Computed values

Calculations on the (10-10) surface of Cs2ThI6 in P-3m1 (14.5 Å film) with hybrid DFT (HSE06) yield a theoretical lowest direct band-gap energy E_dir of 4.161 eV. Calculations on CrTi3V2P6O24 in R3 with r²SCAN+U yield an energy above the hull (EAH) of 8 meV per atom and a crystal density of 3.29 g/cm3. Calculations on Ga2AgCuO4 in P2/m with hybrid DFT (HSE06) (remark: doubtful: it includes the strain energy of another functional's geometry) yield an energy of mixing ΔE_mix (reference states: CuGaO2 and AgGaO2, both in space group R-3m) of 13.80 meV per atom. With hybrid DFT (HSE06), we obtain for SrTe2 in Pnma a theoretical energy gap of 0.97 eV. With MACE-MPA-0 (machine-learned potential), we obtain for the H_O defect (next to 2 As and 1 Ru) in RuAsO4 in I41md (1 out of 16) a ΔE_sub of 1.99 eV. Calculations on CrSbS2 in R-3m with DFT (r2SCAN) yield an electronic DOS at the Fermi energy of 0.15 per eV per atom. With r²SCAN+U+rVV10, we obtain for Mo2WCl12 in P-31m an AFM ordering temperature (T_N) of 51 K, a MFA critical temperature T_c of 137 K, a Curie–Weiss temperature of -134 K, a spin-wave bandwidth of 24 meV and a max. magnon speed of 9.4 km/s. With r²SCAN+rVV10, we obtain for V2Cs4Se7 in C2/m a closest V–Se contact distance of 2.23 angstrom and a closest Cs–Se contact distance of 3.44 angstrom. Calculations on Sr3Te2S in P-3m1 with r²SCAN+rVV10 and r²SCAN yield a ⟨ħω_LO⟩ of 25 meV. With r²SCAN+rVV10, we obtain for Sr2AuP2 in C2/m a shear modulus of 35.9 GPa, a Young's modulus E of 90.5 GPa, a ν of 0.26, a crystal density of 5.94 g/cm3, a bulk modulus (K) of 62.2 GPa and a universal anisotropy factor A_U of 0.73. With WC, we obtain for AuCrS2 in R-3m (+2% biaxial strain in the (10-10) plane) a maximum spin magnetic moment on a single atom of 2.885 μB. With hybrid DFT (HSE06), we obtain for Zr4CN3 in Pmmm a Debye temperature (elastic) of 713.3 K. Calculations on InSc2N3 in C2/c with DFT (r2SCAN) yield an a-axis lattice constant of 5.568 angstrom, a cell parameter along the b axis of 9.658 angstrom, a cell length c of 5.592 angstrom, a crystal density of 5.785 g/cm3, an average nearest-neighbor distance of 2.235 angstrom and a conventional unit-cell parameter β of 109.6 deg. With DFT (r2SCAN), we obtain for PdIrMg2 in P4/mmm an elastic modulus c11 of 228 GPa, an elastic modulus c12 of 62.3 GPa, an elastic modulus c13 of 105 GPa, an elastic modulus c33 of 185 GPa, an elastic modulus c44 of 84.7 GPa and an elastic modulus c66 of 51.0 GPa. With r²SCAN+U+rVV10, we obtain for Y2CoSnO6 in R3 an average volume per atom of 12.5 Å³ per atom. Calculations on VP2O6 in C2/c with hybrid DFT (HSE06) yield a max abs(m) in V atomic spheres of 2.25 μB. With r²SCAN+rVV10, we obtain for C13H11Cl2N in P-1 an average volume per atom of 9.9 Å³ per atom. With DFT (r2SCAN), we obtain for Au14CrMg in P4/mmm an orbital-resolved DOS at E_F for Cr 3d (eV⁻¹ per Cr atom) of 0.57 and an orbital-resolved DOS at E_F for Au 5d (eV⁻¹ per Au atom) of 0.085. With r²SCAN+rVV10, we obtain for CsInGa2Cl8 in P-3 a hole effective mass m_h* in the (001) plane of 15 m₀ and a hole eff. mass (c direction) of 1.9 m₀. With r²SCAN+SOC, we obtain for SrIn2 in P63/mmc (remark: The undoped crystal's own electrons and holes change the coefficient by 10 μV/K or more up to 10²⁰ per cm³ at 300 K, up to 10²⁰ at 600 K and up to 10²⁰ at 900 K, and the second set's often at heavier doping and lower temperature too. Those values, of which some even have their sign reversed, hang on the overlap, and on giving electrons and holes the same relaxation time. r2SCAN can close a real gap. HSE06 gives these bands no gap) a thermoelectric power of the undoped crystal at 300 K of -21 uV/K, a thermoelectric power of the undoped crystal at 600 K of -45 uV/K and a thermoelectric power of the undoped crystal at 900 K of -58 uV/K. Calculations on Zn5MgBa12 in Immm with DFT (r2SCAN) yield a net magnetization of 0.016 T and a spin polarization ratio at the Fermi level of 10 %. With DFT-PBEsol, we obtain for Pb3BaS4 in Cmmm (uniaxial strain ∥ [010]: +1.6%, transverse dimensions constant) a lowest zone-center optical phonon frequency (negative if imaginary) of -69.18 1/cm. With DFT (r2SCAN), we obtain for the Pb_Se^{0} defect (next to 2 Cd, 1 Pb and 3 Sn) in Sn2CdPbSe4 in P-1 (supercell of 32 atoms) a mean outward relaxation of the nearest neighbours around the defect of 0.071 angstrom and a largest displacement of a host atom of 0.289 angstrom. Calculations on Fddd TiSi2(111) on Pm-3m KTaO3(110) with r²SCAN+rVV10 yield a shortest nearest-neighbour distance across the interface of 1.68 angstrom and an interface dipole Δ of 0.63 eV. Calculations on Zn3Mg2Se4Te in R3m with DFT-PBEsol yield a lowest zone-center optical phonon frequency (negative if imaginary) of 24.49 1/cm, a κ_l,avg (300 K) of 5.448 W/(m K), a κ_L (⊥ c, 300 K) of 6.601 W/(m K) and a direction-averaged lattice contribution to the thermal conductivity at 300 K with every element isotopically pure of 5.656 W/(m K). With DFT (r2SCAN), we obtain for Ru5MgSi4 in P4/mmm a Drude plasma energy ħΩ_p of 5.34 eV, an RMS Fermi velocity of 6.49 ×10⁵ m/s, an electrical resistivity times electron MFP of 13.1 ×10⁻¹⁶ Ω m², a smallest intraband plasma frequency of 3.11 eV, a largest principal plasma frequency of 6.16 eV and an electrical resistivity times electron mean free path (ρ·λ) for transport along the best axis of 10.1 ×10⁻¹⁶ Ω m². With HSE06+SOC, we obtain for holes in WC-type NbN in P-6m2 a Seebeck coefficient (1e+18 cm⁻³ doping, 900 K) of 48 uV/K, a Seebeck coefficient (1e+19 cm⁻³ doping, 900 K) of 50 uV/K, a Seebeck coefficient (1e+20 cm⁻³ doping, 900 K) of 68 uV/K and a Seebeck coefficient (1e+21 cm⁻³ doping, 900 K) of 97 uV/K. With r²SCAN+rVV10, we obtain for Bi5Ca8Sb in I-4 an electronic DOS at the Fermi energy of 0.68 per eV per atom. With DFT (r2SCAN), we obtain for chalcopyrite CdGeAs2 in I-42d (-0.75% biaxial strain in the (110) plane) (remark: doubtful: the gap is so narrow that the bands may be crossed or inverted) a theoretical lowest direct band-gap energy E_dir of 0.136 eV. In experiments on unstrained CdGeAs2 (I-42d), the band gap is 0.57 eV. Calculations on KO3 in I4/mcm with DFT (r2SCAN) yield an rms vibrational amplitude of potassium along a single axis at T = 0 K of 0.066 angstrom and an rms vibrational amplitude of oxygen along a single axis at T = 0 K of 0.084 angstrom. With r²SCAN+rVV10 and HSE06, we obtain for C5H4MnN2O5 in P21 a high-frequency dielectric constant of 2.80, an ionic contribution to the dielectric constant of 2.05, a refr. index of 1.67, a Δn of 0.282, a reflectivity below the band gap of 0.063 and an α_el of 15.4 Å³ per formula unit. Calculations on MgNH in P6/m with DFT (r2SCAN) yield a phonon free energy F_ph(50 K) of 141 meV per atom, a phonon free energy F_ph(100 K) of 141 meV per atom, a phonon free energy F_ph(200 K) of 135 meV per atom, a phonon free energy F_ph(298 K) of 125 meV per atom, a phonon free energy F_ph(600 K) of 63 meV per atom and a phonon free energy F_ph(1000 K) of -68 meV per atom.